- CuInTiS3 [#63]: r2SCAN interband contribution to ε_2 at 3 eV 8.2, interband contribution to ε_2 at 5 eV 8.4
- LiAgCuCl4 [Imma]: r2SCAN shortest Cu–Cl distance 2.27 Å, shortest Li–Cl distance 2.51 Å, shortest Ag–Cl distance 2.54 Å
- Si2ON2 [Cmc21]: BEEF-vdW compression modulus 125 GPa
- LiBa2B5O10 [#11], electrons as charge carriers: r2SCAN + spin-orbit coupling Seebeck coefficient at 300 K and a carrier concentration of 1e+18 cm⁻³ -466 μV/K, Seebeck coefficient at 300 K and a carrier concentration of 1e+19 cm⁻³ -272 μV/K, Seebeck coefficient at 300 K and a carrier concentration of 1e+20 cm⁻³ -106 μV/K, Seebeck coefficient at 300 K and a carrier concentration of 1e+21 cm⁻³ -45 μV/K
- Ca2ZrTaN4 [P2/m]: r2SCAN N(E_F) 0.20 per eV per atom
- Ba2CuAu6Bi [#12]: r2SCAN hyperbolic window width 0.00 eV, average interband contribution to Im(ε) in the 800–2500 nm range 32
- ZrTiMn2Co2 [#44], 1 + 1 superlattice: BLYP (remark: doubtful: it includes the strain energy of another functional's geometry) formation energy -0.24 eV per atom
- CaPdAl [#57]: r2SCAN interband contribution to ε_2 at 0.5 eV 63, interband contribution to ε_2 at 0.75 eV 43, interband contribution to ε_2 at 1 eV 33, interband contribution to ε_2 at 1.25 eV 24, interband contribution to ε_2 at 1.5 eV 20, interband contribution to ε_2 at 2 eV 13
- Fe3Sb4O6F6 [#160]: r2SCAN+U total magnetic moment per atom 0.00 μB/atom
- CaTiAs2 [#160]: r2SCAN shortest Ti–As distance 2.60 Å, shortest Ca–As distance 2.93 Å
- ordered In0.5Al0.5Sb [#25]: DD-RSH-CAM calculated E_g^dir 0.870 eV
- Ti2MnAl [P4/mmm]: r2SCAN absorption cross section per particle volume (C_abs/V) for a small sphere immersed in water, 400 to 700 nm 7.3 μm²/μm³, absorption cross section per particle volume (C_abs/V) for a small sphere immersed in water, 700 to 1350 nm 2.9 μm²/μm³
- MnRhZn2 [#123]: r2SCAN atomic volume 13.8 A^3/atom
- NbNi2 [#191], at 12 GPa: HSE06 (remark: without LO-TO splitting) maximum zone-center phonon frequency (no LO-TO splitting) 307 cm⁻¹
- PdPtSb4 [P21/c]: r2SCAN DOS at the Fermi level (SOC included) 0.18 per eV per atom
- CaCu6Au6 [#71]: r2SCAN plasma frequency 5.67 eV, r.m.s. Fermi speed 8.19 ×10⁵ m/s, interconnect figure of merit ρλ 13.4 ×10⁻¹⁶ Ω m², minimum plasma frequency 5.30 eV, maximum plasma frequency 5.95 eV, resistivity scaling figure of merit ρλ for the best axis 12.5 ×10⁻¹⁶ Ω m²
- PtPd3Sb [#12], indium on the palladium site (next to 6 Pd, 1 Pt and 5 Sb), 1 in 18: PBEsol N(E) within ~0.4 eV of E_F 0.648 states/eV per atom
- BeGeN2 [P-4m2]: HSE06 calculated E_g 4.34 eV; vs experiment: BeGeN2 (Pmc21): band gap 4.9 eV (powder, diffuse reflectance)
- TaFeGa5 [#123], -0.75% biaxial strain in the (001) plane: PBEsol (remark: doubtful: the k-mesh, or the interpolation on it, may be too coarse) N(E) within ~0.2 eV of E_F 0.493 states/eV per atom
- Sc4AsTe3 [#65]: r2SCAN+rVV10 N(E) within ~0.2 eV of E_F 0.555 states/eV per atom
- V6CrFe [Cmmm]: r2SCAN maximum spin moment within an atomic sphere 1.61 μB
- TaCrIr2 [#123]: r2SCAN atomic volume 14.8 A^3/atom
- BaCaCu4O6 [#25]: MACE-MPA-0 (machine-learned potential) (remark: without LO-TO splitting) maximum zone-center phonon frequency (no LO-TO splitting) 577 cm⁻¹
- FeS6F2 [P-1], spins ferromagnetic: rev-vdW-DF2 total magnetic moment per atom 0.44 μB/atom